Computed values

- AuTeBr8 (P-1, no. 2): r²SCAN+D4 volume 34 Å³/atom; vs expt.: volume 33.77 Å³/atom (diffraction)
- CrFe3KO7 (P3, no. 143): DFT (r2SCAN) largest atomic moment 3.78 μB, magnetisation 0.00 T, lead of parallel spins over the best other order -195.9 meV per magnetic atom